Calculated properties

DFT-PBEsol run on GeSiC₂ (P4̄m2, tetragonal), -1% biaxial strain in the (100) plane finished: volume = 10.9 A^3/atom
DFT-PBEsol run on FeSi-type PtAl, at 5 GPa finished: volume = 14.1 A^3/atom
DFT-PBEsol run on Cu₂AgSn (P6̄m2, hexagonal) finished: volume = 17.3 A^3/atom
DFT (r2SCAN) run on U₂Ru₃Pt₃ (R3̄m, rhombohedral) finished: volume = 16.6 A^3/atom
r²SCAN+D4 run on HgSe (Cmcm, orthorhombic) finished: volume = 29.7 A^3/atom [experiment: HgSe (F-43m): volume 27.98 Å³/atom (diffraction)]
DFT (r2SCAN) run on Sr2Ag9Ga8 (R-3m) finished: volume = 19.1 A^3/atom
MACE-MPA-0 (machine-learned potential) run on TiSe₂ (Pbcn, orthorhombic) finished: volume = 22.4 A^3/atom [experiment: TiSe2 (P-3m1): volume 21.60 Å³/atom (diffraction)]
DFT-PBEsol run on Hf₂S (P6₃/mmc, hexagonal) finished: volume = 18.9 A^3/atom
HSEsol run on BaSn₂Br₆ (P3̄1m, trigonal) finished: volume = 37.6 A^3/atom
PET-OMat-S (machine-learned potential) run on PtCoPd₆ (R3̄m, rhombohedral) finished: volume = 15.0 A^3/atom
DFT-PBEsol run on body-centered cubic Sn finished: volume = 26.0 A^3/atom [experiment: Sn (I41/amd): volume 27.06 Å³/atom (298 K, diffraction)]
DFT-PBE run on CdCN2 (R-3m) finished: volume = 13.7 A^3/atom [experiment: volume 13.10 Å³/atom (diffraction)]
DFT (r2SCAN) run on Ti₂VMnOs₄ (I4/mmm, tetragonal) finished: volume = 14.1 A^3/atom
DFT (r2SCAN) run on LaBe2P2 (I4/mmm) finished: volume = 16.1 A^3/atom
DFT-PBE run on CdSb2O6 (P-31m) finished: volume = 13.4 A^3/atom
revPBE+D3 run on B3 AlP finished: volume = 20.4 A^3/atom